With PBEsol+DMFT at 600 K, paramagnetic, we obtain for monoclinic FePO4 (space group #14) a largest instantaneous local moment along one axis by DMFT of 4.76 μB and a paramagnet's largest lasting local moment along one axis by DMFT of 4.70 μB. With PBEsol+DMFT at 600 K, paramagnetic, we obtain for spinel MnFe2O4 (space group #227) a largest instantaneous local moment along one axis by DMFT of 4.80 μB, a paramagnet's largest lasting local moment along one axis by DMFT of 4.78 μB and a gap of the paramagnet by DMFT of 4.56 eV. Experimentally, MnFe2O4 (Fd-3m) has a band gap of 1.5 eV (nanostructure, 6 nm, diffuse reflectance). Calculations on alpha-V2O5 (space group Pmmn) with PBEsol+DMFT at 600 K, paramagnetic yield a largest instantaneous local moment along one axis by DMFT of 1.46 μB, a paramagnet's largest lasting local moment along one axis by DMFT of 0.00 μB and a gap of the paramagnet by DMFT of 2.81 eV. When it is measured, the optical gap is 2.31 eV (powder, diffuse reflectance).